Crystal & Symmetry & Case & Method & Remark & Result & observed \\
\hline
W$_5$Nb$_2$ & R$\bar{3}$m, No. 166 & - & DFT (PBEsol) & - & lowest optical phonon at the zone centre (negative if imaginary) 140.3 cm⁻¹ & - \\
TlK$_2$AsI$_6$ & R3, No. 146 & - & DFT (PBEsol) & - & lowest optical phonon at the zone centre (negative if imaginary) 26.29 cm⁻¹ & - \\
ZnCuAgGeTe$_4$ & I$\bar{4}$, No. 82 & +0.75% biaxial strain in the (001) plane & DFT (PBEsol) & - & lowest optical phonon at the zone centre (negative if imaginary) 40.70 cm⁻¹ & - \\
TiCuZnSn & Pmmm & - & DFT (PBEsol) & - & lowest optical phonon at the zone centre (negative if imaginary) 84.10 cm⁻¹ & - \\
Sc$_2$PBi & P6$_3$/mmc, No. 194 & - & MACE-MPA-0 (machine-learned potential) & - & lowest optical phonon at the zone centre (negative if imaginary) 55.07 cm⁻¹ & - \\
Sc2P & P4/nmm & - & PET-MAD-S 1.6 (machine-learned potential) & - & lowest optical phonon at the zone centre (negative if imaginary) 170.3 cm⁻¹ & - \\
SrCaAu2 & Fm-3m & - & PET-MAD-S 1.6 (machine-learned potential) & - & lowest optical phonon at the zone centre (negative if imaginary) 52.01 cm⁻¹ & - \\
Ca$_5$Sr$_3$As$_4$ & C2, No. 5 & +3.38% shear strain between [010] and [001] & MACE-MPA-0+D3(BJ) (machine-learned potential) & - & lowest optical phonon at the zone centre (negative if imaginary) 45.96 cm⁻¹ & - \\
GaIn$_3$SeS$_3$ & Pm, No. 6 & -3% biaxial strain in the (001) plane, other dimensions held & DFT (PBEsol) & doubtful: it relaxed to a cell whose proportions differ from the given one's by over 8% & lowest optical phonon at the zone centre (negative if imaginary) 41.66 cm⁻¹ & - \\
YWO4 & Cmmm & -3% biaxial strain in the (001) plane & HSE06 hybrid DFT & - & lowest optical phonon at the zone centre (negative if imaginary) -80.19 cm⁻¹ & - \\
Ga$_2$Se$_3$ & I4$_1$md, No. 109 & +2.4% biaxial strain in the (001) plane & r2SCAN meta-GGA & - & lowest optical phonon at the zone centre (negative if imaginary) 46.55 cm⁻¹; mean electronic relative permittivity 5.370; long-wavelength refractive index (mean over directions) 2.317; birefringence (extraordinary less ordinary index) -0.095 & unstrained Ga2Se3 (F-43m): refractive index = 2.7 (Wemple-DiDomenico fit to the index from reflectance below the gap); unstrained Ga2Se3 (phase not stated): electronic permittivity = 8.9 \\
Sc$_3$Sb$_2$Se & Immm, No. 71 & -3.6% uniaxial strain along [100] & r2SCAN meta-GGA & - & lowest optical phonon at the zone centre (negative if imaginary) 69.64 cm⁻¹ & - \\
Zn3InGaSe6 & R3m & - & DFT (PBEsol) & - & lowest optical phonon at the zone centre (negative if imaginary) 23.73 cm⁻¹ & - \\
Sr2HfSe4 & I4/mmm & - & r2SCAN meta-GGA & - & lowest optical phonon at the zone centre (negative if imaginary) -44.04 cm⁻¹ & - \\
TiLuNO$_2$ & I2$_1$2$_1$2$_1$, No. 24 & - & MACE-MPA-0 (machine-learned potential) & - & lowest optical phonon at the zone centre (negative if imaginary) -94.22 cm⁻¹ & - \\
SnHgAg$_2$S$_4$ & I$\bar{4}$2m, No. 121 & -1% uniaxial strain along [001] & MACE-MPA-0 (machine-learned potential) & - & lowest optical phonon at the zone centre (negative if imaginary) 31.29 cm⁻¹ & - \\
K$_2$TeI$_6$ & Fm$\bar{3}$m, No. 225 & - & HSE06 hybrid DFT & - & lowest optical phonon at the zone centre (negative if imaginary) -26.96 cm⁻¹ & - \\
In$_2$Ga$_3$P$_4$Sb & Cm, No. 8 & - & DFT (PBEsol) & - & lowest optical phonon at the zone centre (negative if imaginary) 50.49 cm⁻¹ & - \\
BaHfS3 & R-3c & - & DFT (PBEsol) & - & lowest optical phonon at the zone centre (negative if imaginary) -28.54 cm⁻¹ & - \\
Y$_6$Ge$_3$Se$_2$S & C2/m, No. 12 & -0.75% biaxial strain in the (001) plane & SevenNet-l3i5 (machine-learned potential) & - & lowest optical phonon at the zone centre (negative if imaginary) 69.38 cm⁻¹ & - \\
Mg$_2$SeTe & P4/mmm, No. 123 & +2.25% shear strain between [100] and [001] & DFT (PBEsol) & - & lowest optical phonon at the zone centre (negative if imaginary) 36.21 cm⁻¹ & - \\
2H-SnS$_2$ & - & +1.5% shear strain between [0001] and [11-20] & rVV10 & - & lowest optical phonon at the zone centre (negative if imaginary) 181.2 cm⁻¹ & - \\
SnVTi$_2$ & Cmcm, No. 63 & - & MACE-MPA-0 (machine-learned potential) & - & lowest optical phonon at the zone centre (negative if imaginary) 86.49 cm⁻¹ & - \\
Ga$_2$PAs & P3m1, No. 156 & - & r2SCAN meta-GGA & - & lowest optical phonon at the zone centre (negative if imaginary) 70.99 cm⁻¹; mean lattice thermal conductivity at 300 K 41.70 W/(m K); lattice thermal conductivity across the c axis at 300 K 44.07 W/(m K); lattice thermal conductivity along the c axis at 300 K 36.97 W/(m K); mean lattice thermal conductivity at 300 K with a single isotope of each element 43.00 W/(m K) & GaP0.5As0.5 (alloy, F-43m): thermal conductivity = 0.14 W/(cm K), or 14 W/(m K) (polycrystal, 273 K, Te-, Se- or Si-doped, n = 2-4e18 cm-3) \\
GaZnBa & C2/m, No. 12 & - & PET-OMat-S (machine-learned potential) & - & lowest optical phonon at the zone centre (negative if imaginary) 62.77 cm⁻¹ & - \\
cooperite (PtS) & - & -1.6% biaxial strain in the (110) plane & optB86b-vdW & - & lowest optical phonon at the zone centre (negative if imaginary) 103.1 cm⁻¹ & - \\
AlIrHfMg & F$\bar{4}$3m, No. 216 & on the lattice of MgHfIrGa & DFT (PBEsol) & - & lowest optical phonon at the zone centre (negative if imaginary) 114.1 cm⁻¹ & - \\
Al$_2$GaInN$_4$ & P$\bar{4}$2m, No. 111 & - & r2SCAN meta-GGA & - & lowest optical phonon at the zone centre (negative if imaginary) 153.6 cm⁻¹; mean lattice thermal conductivity at 300 K 91.37 W/(m K); lattice thermal conductivity across the c axis at 300 K 99.47 W/(m K); lattice thermal conductivity along the c axis at 300 K 75.18 W/(m K); mean lattice thermal conductivity at 300 K with a single isotope of each element 93.26 W/(m K) & - \\
Mn$_2$Y$_2$CSi$_2$ & C2/m, No. 12 & at 1.5 GPa & DFT (PBEsol) & - & lowest optical phonon at the zone centre (negative if imaginary) 145.6 cm⁻¹ & - \\
ferroelectric LiTaO3 & R3c & - & r2SCAN meta-GGA & - & lowest optical phonon at the zone centre (negative if imaginary) 144.8 cm⁻¹; mean lattice thermal conductivity at 300 K 6.917 W/(m K); lattice thermal conductivity across the c axis at 300 K 6.031 W/(m K); mean lattice thermal conductivity at 300 K with a single isotope of each element 6.930 W/(m K) & thermal conductivity = 4.4 W/(m K) (298 K), thermal conductivity = 4.2 W/(m K) (single crystal) \\
MgZn5Se4Te2 & P31m & - & DFT (PBEsol) & - & lowest optical phonon at the zone centre (negative if imaginary) 46.78 cm⁻¹ & - \\
AgMgCsS$_2$ & Cmme, No. 67 & +3% biaxial strain in the (010) plane & r2SCAN meta-GGA & - & lowest optical phonon at the zone centre (negative if imaginary) 28.55 cm⁻¹ & - \\